With r²SCAN, we obtain for Tb3Pd4In (space group Im-3m) a density of 10.34 g/cm³, an energy above competing phases of 127 meV/atom and a states at Fermi level of 0.57 per eV per atom.

Calculations on Li2P2S6 (space group C2/m) with r²SCAN yield a density of 2.10 g/cm³, an energy above competing phases of 16 meV/atom and a cohesive energy of 3.44 eV/atom.

With r²SCAN, we obtain for LuNiIn (space group No. 189) a density of 10.16 g/cm³, a cohesive energy of 4.32 eV/atom and a states at Fermi level of 0.74 per eV per atom.

Calculations on KSbO3 (space group No. 148) with GGA-PBEsol yield a density of 4.483 g/cm³, a mean distance to the nearest neighbour of 2.125 Å, a lattice constant a of 5.419 Å, a lattice constant c of 18.25 Å and a mean distance from the K site to its 6 nearest neighbours of 2.728 Å. In the lab, KSbO3 (R-3) shows a = 5.361, c = 18.211 Å (diffraction).

With optB86b-vdW, we obtain for RbReO4 (space group No. 121) a density of 4.42 g/cm³. Experimentally, RbReO4 (H0_4, I41/a) has a density of 4.99 g/cm³.

Calculations on PbHfF7 (space group No. 1) with r²SCAN yield a density of 6.17 g/cm³ and a cohesive energy of 4.93 eV/atom.

With GGA-PBEsol, we obtain for wurtzite AlN a density of 3.253 g/cm³, a mean distance to the nearest neighbour of 1.891 Å, a lattice constant a of 3.114 Å, a lattice constant c of 4.984 Å and a mean distance from the Al site to its 4 nearest neighbours of 1.895 Å. Experiment gives it a density of 3.26 g/cm³ (hexagonal, theoretical) and a = 3.11, c = 4.975 Å (hcp).

With r²SCAN, we obtain for NaLi4Ba (space group F-43m) a density of 1.65 g/cm³, an energy above competing phases of 27 meV/atom, a cohesive energy of 1.55 eV/atom and a states at Fermi level of 0.81 per eV per atom.